Computed values

Task: estimate the rVV10 result for the neptunium sulfide Np2S5 (P42/nmc, no. 137) (remark: doubtful: the k-mesh, or the interpolation on it, may be too coarse).
Answer: maximum spin magnetic moment on a single atom 2.957 Bohr magnetons

Q: What does WC give for the vanadium molybdenum fluoride VMoF6 (R-3, no. 148)?
A: The maximum spin magnetic moment on a single atom is 2.269 Bohr magnetons.

Task: estimate the vdW-DF-cx result for Sr2LaRuO6 (P-1) (on the lattice of Ba2LaRuO6).
Answer: maximum spin magnetic moment on a single atom 1.915 Bohr magnetons

Q: What does HSE06 hybrid DFT give for FeGaO4 (P21/c) (on the lattice of RuGaO4)?
A: The maximum spin magnetic moment on a single atom is 3.092 Bohr magnetons.

Q: What does HSE06 hybrid DFT give for RbMoBr6 (R-3m)?
A: The maximum spin magnetic moment on a single atom is 0.911 Bohr magnetons.

Task: estimate the HSE06 hybrid DFT result for Ca2CuF8 (C2/m) (+2% biaxial strain in the (010) plane).
Answer: maximum spin magnetic moment on a single atom 0.579 Bohr magnetons

Task: estimate the r²SCAN0 result for Cs2BaIrO4 (I-4m2) (remark: not the ground state).
Answer: maximum spin magnetic moment on a single atom 1.790 Bohr magnetons

Task: estimate the DFT (PBEsol) result for CeAu2Al (Fm-3m).
Answer: maximum spin magnetic moment on a single atom 0.191 Bohr magnetons

Task: estimate the HSE06 hybrid DFT result for Sr2CrO2Cl2 (I4/mmm) (on the lattice of Sr2CoO2Cl2).
Answer: maximum spin magnetic moment on a single atom 3.235 Bohr magnetons

Q: What does DFT (PBEsol) give for the (010) surface of TbTaO4 (C2/c) (10.9 Å film)?
A: The maximum spin magnetic moment on a single atom is 5.864 Bohr magnetons.

Q: What does HSE06 hybrid DFT give for the manganese oxide Mn3O (P6322, no. 182) (on the lattice of Mn3N)?
A: The maximum spin magnetic moment on a single atom is 3.289 Bohr magnetons.

Q: What does HISS give for rhenium on the magnesium site in Mg2PN3 (Cmc21, no. 36) (1 in 16) (remark: doubtful: differences from other cells or methods may come from unequal k-meshes, smearings or other settings)?
A: The maximum spin magnetic moment on a single atom is 1.611 Bohr magnetons.

Task: estimate the PBEsol+SOC result for the lead nickel chloride PbNi2Cl6 (P-31m, no. 162).
Answer: maximum spin magnetic moment on a single atom 1.426 Bohr magnetons and largest single-atom μ_orb (magnitude) 0.146 Bohr magnetons

In the lab, unstrained Ba2PrRuO6 (P21/c) shows an ordered moment of 2.2 μB (for Pr, give or take 0.1, at 7 K, by neutron diffraction).
Task: estimate the HLE17 result for the barium praseodymium ruthenium oxide Ba2PrRuO6 (P4/mmm, no. 123) (+4.5% uniaxial strain along [100]).
Answer: maximum spin magnetic moment on a single atom 2.035 Bohr magnetons

Task: estimate the r²SCAN+rVV10 result for silicon on the boron site (site 4 of 5) in In2B5N7 (Cm, no. 8) (1 in 15).
Answer: maximum spin magnetic moment on a single atom 0.099 Bohr magnetons

Q: What does HSE06+D3(BJ) give for a neutral missing molybdenum atom in titanium molybdenum niobium sulfide TiMo2NbS8 (Imm2, no. 44) (24-atom cell)?
A: The maximum spin magnetic moment on a single atom is 0.446 Bohr magnetons.